Simulation summary

LaY2RhAl3Si2 [Amm2] was studied in r2SCAN, where its volume equals 20.3 Å³ per atom.
rhombohedral As7Cl6FTe7 [R3] was studied in r2SCAN+rVV10, where its volume equals 26.8 Å³ per atom.
cubic InNY3 [Pm-3m] was studied in r2SCAN, where its volume equals 22.3 Å³ per atom.
monoclinic GeN4Zn2Zr [Cc] was studied in r2SCAN, where its volume equals 11.8 Å³ per atom.
Within r2SCAN, Nb8Fe13Si3 [P-3m1] is found to have a volume of 13.5 Å³ per atom.
Within r2SCAN, NiScIO6 [P-31c] is found to have a volume of 11.3 Å³ per atom.
Within r2SCAN+rVV10, triclinic F2NiO2 [P-1] is found to have a volume of 10.8 Å³ per atom.
In the lab, CaMgO4Si (Pnma) shows a volume of 12.20 Å³/atom (diffraction). Within r2SCAN, monticellite (CaMgO4Si) [Pnma] is found to have a volume of 12.1 Å³ per atom.
orthorhombic CuNiSi2V2 [Pmc2_1] was studied in r2SCAN, where its volume equals 12.4 Å³ per atom.
Within HSE06+D3, MgNi3C [Pm-3m] is found to have a volume of 10.4 Å³ per atom.
Within PET-OMAD-S (machine-learned potential), monoclinic Ga3Hf5N3Zr [Cm] is found to have a volume of 15.3 Å³ per atom.
tetragonal Br10K4ORu2 [I4/mmm] was studied in r2SCAN+rVV10, where its volume equals 28.6 Å³ per atom.